DFT (r2SCAN) gives ordered CaIn0.25Ga0.75 (Pmm2) a shear modulus of 26.7 GPa, an elastic modulus (E) of 64.9 GPa, a Poisson's ratio ν of 0.21, a density of 3.74 g/cm^3, a modulus of hydrostatic compression of 35.3 GPa and a universal elastic anisotropy index of 1.5. r2SCAN+rVV10 gives Al2BiSb (I-42d) a shear modulus of 29 GPa and an elastic modulus (E) of 74 GPa. DFT (r2SCAN) gives Tm5Re2O12 (C2/m) a shear modulus of 87.0 GPa, an elastic modulus (E) of 226 GPa, a Poisson's ratio ν of 0.30, a density of 9.84 g/cm^3, a modulus of hydrostatic compression of 190 GPa and a universal elastic anisotropy index of 0.49. DFT (r2SCAN) gives Sr8PdPtAu2 (P2/m) a shear modulus of 11.4 GPa, an elastic modulus (E) of 29.5 GPa, a Poisson's ratio ν of 0.30, a density of 4.83 g/cm^3, a modulus of hydrostatic compression of 24.0 GPa and a universal elastic anisotropy index of 0.32. DFT (r2SCAN) predicts that ScZrMn3Co (Amm2) has a shear modulus of 59 GPa and an elastic modulus (E) of 146 GPa. DFT (r2SCAN) gives BaPdZrS3 (P21/m) a shear modulus of 25.7 GPa, an elastic modulus (E) of 68.0 GPa, a Poisson's ratio ν of 0.32, a density of 5.33 g/cm^3, a modulus of hydrostatic compression of 59.3 GPa and a universal elastic anisotropy index of 3.4. DFT (r2SCAN) gives Ge3Sb4O12 (I-43d) a shear modulus of 37 GPa and an elastic modulus (E) of 84 GPa. DFT (r2SCAN) gives Ca2Pt4Al3 (Cmce) a shear modulus of 44.2 GPa, an elastic modulus (E) of 118 GPa, a Poisson's ratio ν of 0.34, a density of 9.76 g/cm^3, a modulus of hydrostatic compression of 124 GPa and a universal elastic anisotropy index of 0.74. DFT (r2SCAN) predicts that Sc5Pt4Au (P4/mmm) has a shear modulus of 42.1 GPa, an elastic modulus (E) of 115 GPa, a Poisson's ratio ν of 0.37, a density of 11.1 g/cm^3, a modulus of hydrostatic compression of 143 GPa and a universal elastic anisotropy index of 0.36. DFT (r2SCAN) gives BiPdO3 (P21/m) a shear modulus of 55.0 GPa, an elastic modulus (E) of 146 GPa, a Poisson's ratio ν of 0.32, a density of 9.34 g/cm^3, a modulus of hydrostatic compression of 130 GPa and a universal elastic anisotropy index of 0.95. DFT (r2SCAN) gives TiNb3Fe8 (R3m) a shear modulus of 93.8 GPa, an elastic modulus (E) of 236 GPa, a Poisson's ratio ν of 0.26, a density of 7.90 g/cm^3, a modulus of hydrostatic compression of 164 GPa and a universal elastic anisotropy index of 0.09. DFT (r2SCAN) gives Ba2Mg6In3 (P-62m) a shear modulus of 15.9 GPa, an elastic modulus (E) of 40.8 GPa, a Poisson's ratio ν of 0.28, a density of 3.79 g/cm^3, a modulus of hydrostatic compression of 31.5 GPa and a universal elastic anisotropy index of 0.11. r2SCAN+U predicts that LiFeSi2O6 (P2_1/c) has a shear modulus of 67.7 GPa, an elastic modulus (E) of 164 GPa, a Poisson's ratio ν of 0.21, a density of 3.43 g/cm^3, a modulus of hydrostatic compression of 92.4 GPa and a universal elastic anisotropy index of 0.28. DFT (r2SCAN) predicts that TiNiIn (P6_3/mmc) has a shear modulus of 60.1 GPa, an elastic modulus (E) of 157 GPa, a Poisson's ratio ν of 0.31, a density of 7.84 g/cm^3, a modulus of hydrostatic compression of 137 GPa and a universal elastic anisotropy index of 0.12. Experiment gives TbB4 (P4/mbm) a density of 6.5 g/cm³ (tetragonal) and a bulk modulus of 176.1 GPa (powder, 295 K, diamond-cell XRD to 10 GPa). DFT (r2SCAN) gives terbium tetraboride (P4/mbm) a shear modulus of 154 GPa, an elastic modulus (E) of 362 GPa, a Poisson's ratio ν of 0.18, a density of 6.60 g/cm^3, a modulus of hydrostatic compression of 186 GPa and a universal elastic anisotropy index of 0.34. DFT (r2SCAN) predicts that YSc3Ni8 (P3m1) has a shear modulus of 55.9 GPa, an elastic modulus (E) of 149 GPa, a Poisson's ratio ν of 0.33, a density of 6.92 g/cm^3, a modulus of hydrostatic compression of 146 GPa and a universal elastic anisotropy index of 0.13.